Calculations on Y4N2S3 (C2/m) with r2SCAN+rVV10 yield an atomic volume of 21.0 Å^3/atom. With bond-order (force field), we obtain for zincblende GaAs (uniaxial [110] strain of -1.2%) an energy relative to the unstrained structure of 1.111 meV atom⁻¹ and a σ_uniaxial (tensile > 0) of -1.304 GPa. Calculations on SiSn (P-6m2, No. 187) ((0001) biaxial strain, ε = -2.4%) with GFN1-xTB (tight binding) yield an energy relative to the unstrained structure of 9.883 meV atom⁻¹ and a mean biaxial stress (tension positive) of -2.351 GPa. Calculations on the (10-11) surface of Li2Ac3Rh7 (R-3m) with r2SCAN meta-GGA yield a γ_surf of 1.32 J m-2. With r2SCAN+U, we obtain for RbKMnCl5 (P4/mmm, No. 123) a maximum local moment m_max of 3.77 μ_B, a net magnetization of 0.00 T and an energy of the lowest non-ferromagnetic order relative to the ferromagnetic state of -58 meV per magnetic atom. With AM05, we obtain for hexagonal LiO an atomic volume of 8.2 Å^3/atom. As measured, LiO (P63/mmc) has a volume of 8.47 Å³/atom (diffraction). Calculations on Ba2SrCrN3 (P2_1/m, No. 11) with r2SCAN+rVV10 yield a ΔHf of -0.99 eV atom⁻¹. Calculations on InSn2I4Cl (I4/mcm, No. 140) with r2SCAN meta-GGA yield an effective electron mass mn* in the direction of lowest mass of 0.59 m_e, a heaviest principal electron mass of 0.69 m_e, an electron effective mass for density of states calculations of 0.99 m_e, an interband spacing to the next-higher band at the electron band edge of 0.09 eV, a minimum interband spacing to the next-higher band over near-edge electron states of 0.00 eV and an effective hole mass mh* along the direction of smallest mass of 0.83 m_e. With r2SCAN, we obtain for Ge–10% Si alloy grown at 900 °C with Ga and Sn concentrations of 10^20.44 and 10^20 cm⁻³ respectively (remark: in holes, at the solubility limit) a log₁₀ of the upper limit on doping in cm⁻³ of 20.93. With r2SCAN+U+rVV10, we obtain for LiGaO2 (Pnma, No. 62) (spin polarization neglected) a density of 5.33 g/cm³. Experiment gives LiGaO2 (orthorhombic, class 2mm, Pna21) a density of 4.19 g/cm³. With PBE0@PBE, we obtain for elpasolite Cs2NaLaCl6 (remark: doubtful: the result may have an error that comes from the set-up or the analysis) a calculated min. direct gap of 9.142 eV. With HSE06 hybrid DFT, we obtain for double perovskite Sr2TiMoO6 (Fm-3m, No. 225) a calculated energy band gap of 0.29 eV. With r2SCAN+rVV10, we obtain for Na3GdBr6 (P2_1/c, No. 14) (remark: the crystal is unstable) a Vox vs. Na of 3.54 V, a reductive stability limit versus sodium metal of 1.46 V and a width of the electrochemical stability window vs. Na of 2.08 V. Calculations on BaPd3SnP2 (R-3m, No. 166) (spin polarization neglected) with r2SCAN+rVV10 yield an atomic volume of 23.1 Å^3/atom. With DFT (PBEsol), we obtain for CaPd3P (Aea2) a fully quasi-harmonic average linear thermal expansivity at 300 K using the PBEsol functional of 12.8 ppm/°C and a fraction of the positive thermal expansion canceled by negative-Grüneisen modes at 300 K (PBEsol) of 0.0 %. With GFN1-xTB (tight binding), we obtain for zincblende GaP (F-43m, No. 216) ((001) biaxial strain, ε = +1.2%) an energy relative to the unstrained structure of 2.104 meV atom⁻¹ and a mean biaxial stress (tension positive) of 1.226 GPa.